Calculated properties

HSE gives interstitial S in Ag3Cu3P2S8 (P1) an E(+/0) - E_VBM of 0.39 eV, an E_CBM - E(+/0) of 1.95 eV, an E(0/2-) - E_VBM of 2.02 eV and an E_CBM - E(0/2-) of 0.31 eV.

GGA-PBEsol gives Li2HgCl3I (P1) a lowest zone-centre optic mode frequency (negative when imaginary) of 31.41 1/cm, a direction-averaged optical dielectric constant of 3.415 and a polarization-averaged long-wavelength refractive index of 1.848.

r²SCAN + SOC predicts that free holes in hexagonal Rb3Bi (remark: The undoped crystal's own electrons and holes change the coefficient by 10 μV/K or more up to 10²⁰ per cm³ at 300 K, up to 10²¹ at 600 K and up to 10²¹ at 900 K, and the second set's often at heavier doping and lower temperature too. Those values, of which some even have their sign reversed, hang on the overlap, and on giving electrons and holes the same relaxation time. r2SCAN can close a real gap. HSE06 gives these bands no gap) has a thermopower at room temperature for a doping level of 1e+18 cm⁻³ of -50 μV K⁻¹, a thermopower at room temperature for a doping level of 1e+19 cm⁻³ of -33 μV K⁻¹, a thermopower at room temperature for a doping level of 1e+20 cm⁻³ of 126 μV K⁻¹ and a thermopower at room temperature for a doping level of 1e+21 cm⁻³ of 149 μV K⁻¹.

r²SCAN predicts that HfSnO4 (P2/c) has a crystal density of 8.27 g/cm3, an energy relative to competing phases of 31 meV atom⁻¹ and a cohesive energy per atom of 6.30 eV/atom.

r²SCAN + SOC gives holes in Pb2CdUO6 (P21/c) a thermopower at room temperature for a doping level of 1e+18 cm⁻³ of 607 μV K⁻¹, a thermopower at room temperature for a doping level of 1e+19 cm⁻³ of 410 μV K⁻¹, a thermopower at room temperature for a doping level of 1e+20 cm⁻³ of 227 μV K⁻¹ and a thermopower at room temperature for a doping level of 1e+21 cm⁻³ of 84 μV K⁻¹.

r²SCAN+rVV10 with HSE06 band edges predicts that P63mc CdBr2(0001) [4H polytype] on R-3m Sr2NI(0001) has a valence-band offset (CdBr2 minus Sr2NI) of -1.81 eV and a conduction-band offset (CdBr2 minus Sr2NI) of -0.725 eV.

DFT-LDA gives CdClI (P21/m) (+1.2% uniaxial strain along [001]) (remark: doubtful: it relaxed to a cell whose proportions differ from the given one's by over 8%) a total energy per atom referenced to zero strain of 0.547 meV atom⁻¹ and a uniaxial stress (tension positive) of 0.546 GPa.

PBEsol+SOC predicts that LaGa3 (I4/mmm) (remark: doubtful: it includes the strain energy of another functional's geometry) has a ΔEf of -0.5 eV/atom.

GGA-PBEsol gives In4Al2AsBi5 (P3m1) a lowest zone-centre optic mode frequency (negative when imaginary) of 17.87 1/cm.

r²SCAN predicts that Ba2Ru3O10 (C2/m) has a calculated Eg of 0.0 eV.

r²SCAN+rVV10 gives SrSn4Te5 (Immm) a distance to the convex hull of 28 meV atom⁻¹, a cohesive energy per atom of 3.44 eV/atom, a crystal density of 6.05 g/cm3 and a ΔHf (incl. SOC) of -0.594 eV/atom.

r²SCAN+rVV10 predicts that RuSbS (P21/c) has a crystal density of 7.70 g/cm3, an energy relative to competing phases of -36 meV atom⁻¹ and a cohesive energy per atom of 4.74 eV/atom. Experimentally, it has a density of 7.76 g/cm³ (arsenopyrite type, 298 K, X-ray density).

Boltzmann equation in r²SCAN, with Pd's mass set to 195.1 predicts that Zr2PdPtSn2 (P-4m2) (temperature: 300, mass of: Pd, mass: 195.1) has a relative coherence contribution to the lattice thermal conductivity at room temperature (BTE, r2SCAN, one element's mass changed) of 0.58 %, a four-phonon contribution to the total scattering rate of heat-carrying phonons at room temperature with one element's mass modified (BTE, r2SCAN) of 5.0 %, a phonon MFP at 50% κL accumulation at room temperature from the r2SCAN BTE with the atomic mass of one element modified of 61.3 nm, a BTE-calculated LTC along the a axis at room temperature using r2SCAN with one element assigned a different mass of 14.37 W/m·K, a phonon thermal conductivity along the b axis at room temperature from r²SCAN Boltzmann transport calculations with the mass of one atomic species modified of 14.37 W/m·K and a κph ∥ c (300 K, phonon BTE, DFT-r2SCAN, modified mass for one element) of 14.26 W/m·K.

rSCAN gives AuC6F5 (Cmcm) (remark: doubtful) a hole conductivity effective mass (directional harmonic mean) of 0.734 m0.

r²SCAN+U gives FeScMoO4 (Imma) a crystal density of 5.09 g/cm3.

rVV10 gives InSbS3 (Cmc21) a hole conductivity effective mass (directional harmonic mean) of 0.620 m0.

r²SCAN predicts that ZrRhPd (Cmmm) has a principal component of the electric field gradient at the zirconium site of -2.29 ×10²¹ V/m², an EFG asymmetry parameter η at the Zr site of 0.94, a magnitude of CQ(Zr) of 9.74 MHz, a highest pure quadrupole resonance frequency of zirconium of 2.60 MHz, a principal component of the electric field gradient at the rhodium site of -7.68 ×10²¹ V/m² and an EFG asymmetry parameter η at the Rh site of 0.47.

r²SCAN+D3(BJ) gives yttrium fluoroselenide (YSeF) (C2/m) an average volume per atom of 21 A^3/atom. As measured, YSeF (Pnma) has a volume of 21.28 Å³/atom (diffraction).

r²SCAN+rVV10 predicts that C14H15O22S4Sc3 (P-1) has a stiffness matrix element C45 of -9.4 GPa, a stiffness matrix element C46 of -1.5 GPa and a stiffness matrix element C56 of -1.3 GPa.

HSE gives Bi2O3 (Pbcn) a high-frequency dielectric constant of 5.16, a refractive index n of 2.27, an optical birefringence of 0.213, a reflectivity below the band gap of 0.151 and an electronic polarisability of 12.2 Å³ per formula unit. In experiments on Bi2O3 (P21/c), the refractive index is 2.45 (at 589 nm).

r²SCAN+rVV10 gives CuInAlTe4 (P-1) a net magnetic moment μ of 0.0 μ_B/atom.

r²SCAN gives Sr2PtGe3 (Pmm2) a stiffness matrix element C44 of 26.7 GPa, a stiffness matrix element C55 of 42.9 GPa and a stiffness matrix element C66 of 30.4 GPa.

r²SCAN+rVV10 predicts that Hg2ZnSe3 (Cc) has a modulus of elasticity in shear of 17.1 GPa, an elastic modulus of 46.6 GPa, a Poisson's coefficient ν of 0.36, a crystal density of 7.33 g/cm3, a bulk modulus B of 57.6 GPa and a universal anisotropy index A^U of 1.2.

r²SCAN predicts that ordered Zr0.5Ti0.5CuSi2 (P4mm) has a calculated Eg of 0.0 eV.

r²SCAN+rVV10 predicts that C18H20O8P2Pb (C2) has a distance to the convex hull of 160 meV atom⁻¹, a cohesive energy per atom of 4.95 eV/atom, a crystal density of 2.22 g/cm3 and a ΔHf (incl. SOC) of -0.488 eV/atom.

HSE predicts that Nb3TiMo4 (P4/mmm) has a lowest zone-centre optic mode frequency (negative when imaginary) of 38.87 1/cm.

r²SCAN gives MgZnGa (P-6m2) a Zn 3d PDOS at EF (states/eV/Zn atom) of 0.011, a Ga 4s PDOS at EF (states/eV/Ga atom) of 0.064 and a Ga 4p PDOS at EF (states/eV/Ga atom) of 0.39.

PBEsol + SOC gives TaW (Cmmm) a superconducting gap parameter Δ of 0.029 meV, a London penetration length of 30 nm, a SC coherence length (ξ) of 3700 nm, a renormalized Sommerfeld coefficient γ0(1 + λep) of 5.1 mJ/(K² mol of formula units), a N(EF) for both spins of 0.78 per eV per atom and an intraband plasma frequency Ωp of 7.6 eV.

r²SCAN gives α-Zr (P63/mmc) (at 300 K) (remark: metallic, and in good metals electrons carry most of the heat; the lattice part leaves out scattering by electrons, so may be too high) an electronic thermal conductivity from the Wiedemann–Franz law at room temperature of 17 W/m·K, a κ_lat of 12 W/m·K, a lattice contribution to thermal conductivity in the isotopically pure limit of 13 W/m·K, a κph with boundary scattering for 100 nm grains of 9.7 W/m·K, a thermal diffusivity due to phonons of 7.1 mm²/s, a ρc_v of 1.70 MJ/(m³ K) and a specific-heat-weighted anharmonic phonon linewidth in percent of frequency of 1.4. Measurements on it find a thermal conductivity of 21 W/(m K) (hcp, 298 K).

r²SCAN gives Mg8Pd (I4/mmm) a density of states at the Fermi level of 0.30 per eV per atom.

r²SCAN gives Cu2AgAu4 (Pbam) a CIE 1976 lightness of 83, a color coordinate a* of 2, a yellowness (b*) of 11 and a C* (CIELAB color) of 11.

N12 gives potassium hexafluorobismuthate (KBiF6) (R-3) an average volume per atom of 16 A^3/atom. In experiments on KBiF6 (P-4c2), the volume is 17.33 Å³/atom (diffraction).